Simulation summary

MgAgAs-type LuPtSb; DFT-PBEsol; frequency of the lowest Γ-point optical mode (negative values denote imaginary frequencies) 140.1 cm⁻¹; average linear CTE at room temperature 9.214 ×10⁻⁶ K⁻¹; Grüneisen coefficient at a temperature of 300 K 1.789; molar heat capacity at constant pressure and 300 K 73.68 J/(mol K); absolute entropy at 298.15 K 120.69 J/(mol K)
hexagonal La2O2S (P-3m1); PET-OMAD-S (machine-learned potential); frequency of the lowest Γ-point optical mode (negative values denote imaginary frequencies) 78.84 cm⁻¹; average linear CTE at room temperature 8.540 ×10⁻⁶ K⁻¹; linear thermal expansion coefficient perpendicular to the c axis at room temperature 7.133 ×10⁻⁶ K⁻¹; linear thermal expansion coefficient parallel to the c axis at room temperature 11.35 ×10⁻⁶ K⁻¹; Grüneisen coefficient at a temperature of 300 K 1.259; molar heat capacity at constant pressure and 300 K 114.15 J/(mol K) [experimental value: linear thermal expansion coefficient 3 10⁻⁶/K (hexagonal, single crystal, in the basal plane), linear thermal expansion coefficient 6 10⁻⁶/K (hexagonal, single crystal, along c)]
iron arsenic sulfide (FeAsS) (P21/c); PET-OMAD-S (machine-learned potential); frequency of the lowest Γ-point optical mode (negative values denote imaginary frequencies) 139.7 cm⁻¹; average linear CTE at room temperature 7.433 ×10⁻⁶ K⁻¹; Grüneisen coefficient at a temperature of 300 K 1.302; molar heat capacity at constant pressure and 300 K 64.44 J/(mol K); absolute entropy at 298.15 K 63.30 J/(mol K) [experimental value: linear thermal expansion coefficient 10.3 10⁻⁶/K (300 to 673 K, in situ synchrotron X-ray diffraction), heat capacity 70.17 J/(mol K) (arsenopyrite, 273 to 373 K, mean over 0-100 C), standard entropy 68.49 J/(mol K) (298.15 K, integrated low-temperature calorimetric heat capacity)]
Al1 B1 Ga1 P3 (P3m1); DFT-PBEsol; frequency of the lowest Γ-point optical mode (negative values denote imaginary frequencies) 80.29 cm⁻¹; average linear CTE at room temperature 4.157 ×10⁻⁶ K⁻¹; linear thermal expansion coefficient perpendicular to the c axis at room temperature 5.309 ×10⁻⁶ K⁻¹; linear thermal expansion coefficient parallel to the c axis at room temperature 1.851 ×10⁻⁶ K⁻¹; Grüneisen coefficient at a temperature of 300 K 0.640; molar heat capacity at constant pressure and 300 K 119.70 J/(mol K)
elpasolite cesium sodium yttrium fluoride (Cs2NaYF6) (Fm-3m); DFT-PBEsol; frequency of the lowest Γ-point optical mode (negative values denote imaginary frequencies) 65.22 cm⁻¹; average linear CTE at room temperature 31.02 ×10⁻⁶ K⁻¹; Grüneisen coefficient at a temperature of 300 K 1.633; molar heat capacity at constant pressure and 300 K 239.5 J/(mol K); absolute entropy at 298.15 K 352.1 J/(mol K)
barium copper sulfur fluoride (BaCuSF) (P4/nmm); PET-OMAD-S (machine-learned potential); frequency of the lowest Γ-point optical mode (negative values denote imaginary frequencies) 54.88 cm⁻¹; average linear CTE at room temperature 19.02 ×10⁻⁶ K⁻¹; Grüneisen coefficient at a temperature of 300 K 1.718; molar heat capacity at constant pressure and 300 K 96.80 J/(mol K); absolute entropy at 298.15 K 143.76 J/(mol K)
hafnon (hafnium silicate) (HfSiO4), at 12 GPa; PET-OMAD-S (machine-learned potential); frequency of the lowest Γ-point optical mode (negative values denote imaginary frequencies) 96.66 cm⁻¹; average linear CTE at room temperature 1.868 ×10⁻⁶ K⁻¹; Grüneisen coefficient at a temperature of 300 K 0.585; molar heat capacity at constant pressure and 300 K 98.88 J/(mol K); absolute entropy at 298.15 K 89.16 J/(mol K) [experimental value: HfSiO4 (I41/amd) at ambient pressure: linear thermal expansion coefficient 2.77 10⁻⁶/K (polycrystal, 298 K, high-temperature XRD)]
Al1 In1 P1 Sb1 (P3m1); DFT-PBEsol; frequency of the lowest Γ-point optical mode (negative values denote imaginary frequencies) 44.07 cm⁻¹; average linear CTE at room temperature 3.167 ×10⁻⁶ K⁻¹; Grüneisen coefficient at a temperature of 300 K 0.373; molar heat capacity at constant pressure and 300 K 92.32 J/(mol K); absolute entropy at 298.15 K 135.64 J/(mol K)
NaFeAs (P4/nmm); DFT-PBEsol; frequency of the lowest Γ-point optical mode (negative values denote imaginary frequencies) 137.8 cm⁻¹; average linear CTE at room temperature 15.46 ×10⁻⁶ K⁻¹; Grüneisen coefficient at a temperature of 300 K 0.977; molar heat capacity at constant pressure and 300 K 70.92 J/(mol K); absolute entropy at 298.15 K 88.11 J/(mol K)
Al3 Co1 Ni1 Ru1 (P4mm); DFT-PBEsol; frequency of the lowest Γ-point optical mode (negative values denote imaginary frequencies) 140.0 cm⁻¹; average linear CTE at room temperature 9.228 ×10⁻⁶ K⁻¹; Grüneisen coefficient at a temperature of 300 K 1.743; molar heat capacity at constant pressure and 300 K 135.06 J/(mol K); absolute entropy at 298.15 K 142.08 J/(mol K)
Li2PdSb (F-43m); DFT (LDA); frequency of the lowest Γ-point optical mode (negative values denote imaginary frequencies) 138.7 cm⁻¹; average linear CTE at room temperature 17.15 ×10⁻⁶ K⁻¹; Grüneisen coefficient at a temperature of 300 K 1.738; molar heat capacity at constant pressure and 300 K 92.40 J/(mol K); absolute entropy at 298.15 K 120.24 J/(mol K)
O3-NaRhO2 (R-3m); PET-OMAD-S (machine-learned potential); frequency of the lowest Γ-point optical mode (negative values denote imaginary frequencies) 172.6 cm⁻¹; average linear CTE at room temperature 14.97 ×10⁻⁶ K⁻¹; Grüneisen coefficient at a temperature of 300 K 1.745; molar heat capacity at constant pressure and 300 K 80.20 J/(mol K); absolute entropy at 298.15 K 72.32 J/(mol K)